According to HSE06, MnCr2Se3S (Cm) has a theoretical band gap Eg of 1.36 eV.
According to r2SCAN, C15b CaMgNi4 has an unscreened Drude plasma energy of 3.36 eV, a lowest-energy plasmon of 8.77 eV, a −ε1/ε2 at 633 nm of 0.55, a solar energy absorption of an opaque layer of 35 %, a VLT (10 nm film) of 30 % and an avg. Im ε_inter for λ from 800 to 2500 nm of 49.
According to r²SCAN+rVV10, Au2HfTe3 (C2/m) has a n(Te 5p) per atom summed over filled states of 4.4 and a mean energy of the filled tellurium 5p states measured from the valence band edge of -3.30 eV.
According to r2SCAN, OI-HfO2 has a direction-averaged coefficient of linear thermal expansion (CLTE) at 300 K of 5.7 ppm/K, a mean coefficient of linear thermal expansion from 300 to 1000 K of 6.9 ppm/K, a coefficient of thermal expansion at 300 K in the full quasiharmonic approximation of 5.9 ppm/K, a Gruneisen constant at 300 K of 1.43, an isochoric temperature derivative of pressure at 300 K of 4.1 MPa/K and a ΔVZP/V_static of 0.60 % of volume. Experiment gives HfO2 (phase not stated) a linear thermal expansion coefficient of 6.45 10⁻⁶/K (293 to 1973 K).
According to r2SCAN, TaRuRhPd (Pmmm) has a Pd quadrupolar coupling constant CQ (absolute value) of 34.6 MHz and a position of the highest-frequency peak in the palladium NQR spectrum of 9.40 MHz.
According to r²SCAN+SOC, CoSF (P3m1) (on the lattice of IrSF) has a theoretical band gap Eg of 0.76 eV.
According to r²SCAN50, CsPH (C2/m) (on the lattice of CsAsH) has a theoretical Eg^dir of 3.663 eV.
At the r2SCAN level, CaGeIrO6 (P-31c) (at 600 K) shows a frequency below which phonons contribute 50% of κL of 74 1/cm and a frequency below which phonons contribute 90% of κL of 148 1/cm.
At the PBE+U level, K2Mo2O7 (P-1) shows an atomic volume of 17.1 Å³ per atom. When it is measured, the volume is 15.79 Å³/atom (diffraction).
According to r2SCAN, Ta2Si on top of Si(001), with segregated Au has an interfacial energy of 1.33 J/m2.
According to r2SCAN, ZrPtS4 (Cm) has a density of states N(E) averaged over approximately EF ± 0.2 eV of 0.290 states/eV per atom.
At the HSE06 level, the (110) surface of LiPdH (P4/mmm) (15.6 Å film) (remark: doubtful: it includes the strain energy of another functional's geometry) shows an E_surf of 0.89 J/m2.